* antiperovskite Ca3SnO: r2SCAN+rVV10 mean atomic volume 22.1 Å³/atom; vs measured: volume = 22.59 Å³/atom (diffraction)
* tetragonal Ni7InGe2 in I4/mmm: r²SCAN mean atomic volume 12.9 Å³/atom
* Ag2InAs in P21: r2SCAN+rVV10 mean atomic volume 22.4 Å³/atom
* Mn3Ge in Pm-3m, +3% uniaxial strain along [001]: PBEsol mean atomic volume 11.7 Å³/atom
* rhombohedral ordered GaAs0.25P0.25Sb0.5 in R-3m, 2 + 2 superlattice: PBEsol mean atomic volume 20.3 Å³/atom
* hexagonal Sm6Os5Be7 in P6_3/mcm: r²SCAN mean atomic volume 16.6 Å³/atom
* K3CeF8 in Pm-3m: r²SCAN mean atomic volume 17.5 Å³/atom
* Sc5Bi3 in Pnma: r²SCAN mean atomic volume 24.7 Å³/atom
* monoclinic Pd7In3 in C2/m: r²SCAN mean atomic volume 16.3 Å³/atom
* hexagonal MnPtAl in P6_3/mmc: r²SCAN mean atomic volume 14.9 Å³/atom
* Mn2PtSn in F-43m: PET-OMat-S (machine-learned potential) (remark: not the ground state) mean atomic volume 16.0 Å³/atom
* telluronevskite (Bi3TeSe2) in P-3m1: r2SCAN+rVV10 mean atomic volume 31.6 Å³/atom
* monoclinic KH2Cl3 in C2/c: r²SCAN mean atomic volume 22.5 Å³/atom
* SrGa2O4 in C2: r²SCAN mean atomic volume 14.5 Å³/atom; vs measured: SrGa2O4 (P21/c): volume = 14.42 Å³/atom (diffraction)
* tetragonal Sr2NiWO6, +2% uniaxial strain along [001]: CHGNet 0.3.0 (machine-learned potential) mean atomic volume 12.9 Å³/atom; vs measured: unstrained Sr2NiWO6 (I4/m): volume = 12.22 Å³/atom (diffraction)
* tetragonal LaTaCuSi in P4/nmm: r²SCAN mean atomic volume 21.6 Å³/atom